Calculated properties

## AlNaO2 (space group P4_12_12, No. 92)
r2SCAN results
average volume per atom: 12.4 Å3/atom

## Au2CsKS4 (space group P4/mnc, No. 128)
r2SCAN results
average volume per atom: 27.5 Å3/atom

## ordered Ge0.125Si0.875 (space group P-4m2, No. 115)
GFN1-xTB (tight binding) results
average volume per atom: 22.2 Å3/atom

## rock-salt MgSe (space group Fm-3m, No. 225)
r2SCAN+rVV10 results
average volume per atom: 20.3 Å3/atom

## cubic BaF2 (space group Fm-3m)
PBE results
average volume per atom: 20.6 Å3/atom
lab value: volume 19.86 Å³/atom (diffraction)

## Ru2Ta3W (space group P4/mmm, No. 123)
AM05 results
average volume per atom: 15.8 Å3/atom

## GeSe3Sn2 (space group P3m1, No. 156)
r2SCAN+rVV10 results
average volume per atom: 25.6 Å3/atom

## Co2Ni (space group Immm, No. 71)
r2SCAN results
average volume per atom: 10.6 Å3/atom

## AlC2InTi6 (space group Fm-3m, No. 225)
PET-MAD-S 1.6 (machine-learned potential) results
average volume per atom: 14.8 Å3/atom

## Br6Na3Y (space group P2_1/c, No. 14)
r2SCAN results
average volume per atom: 29.6 Å3/atom

## BrF2KNa2 (space group P4/mmm, No. 123)
r2SCAN results
average volume per atom: 20.3 Å3/atom

## KRh2As2 (space group I4/mmm)
r2SCAN+rVV10 results
average volume per atom: 20.9 Å3/atom

## Zn2SnAs2 (space group P-3m1)
r2SCAN results
average volume per atom: 21.3 Å3/atom

## AlB2N2P (space group I-4m2, No. 119), ε_[100] = -1.2%, uniaxial
LDA results
average volume per atom: 9.1 Å3/atom

## LiMoSe2 (space group P-1, No. 2)
r2SCAN results
average volume per atom: 17.7 Å3/atom

## Br4Cl2Li2Zr (space group Fddd, No. 70)
r2SCAN results
average volume per atom: 26.7 Å3/atom

## OSZn2 (space group P-4m2, No. 115)
PBE results
average volume per atom: 15.8 Å3/atom

## BCsF4 (space group I-42m, No. 121)
r2SCAN+rVV10 results
average volume per atom: 20.0 Å3/atom
lab value: BCsF4 (Pnma): volume 18.12 Å³/atom (diffraction)

## TiP-type CMo
PET-OMat-S (machine-learned potential) results
average volume per atom: 10.4 Å3/atom

## F6LiSnTl (space group P312, No. 149)
r2SCAN+rVV10 results
average volume per atom: 16.3 Å3/atom

## HHo3In2Mg3Pd (space group Amm2, No. 38)
r2SCAN results
average volume per atom: 21.4 Å3/atom

## GeO2 (space group Imma, No. 74)
HSE06 results
average volume per atom: 14.8 Å3/atom
lab value: GeO2 (P42/mnm): volume 9.26 Å³/atom (diffraction)

## cubic Rb2Te
PBEsol results
average volume per atom: 50.0 Å3/atom

## zinc-blende HgSe (space group F-43m)
SCAN results
average volume per atom: 29.1 Å3/atom
lab value: volume 28.07 Å³/atom (diffraction)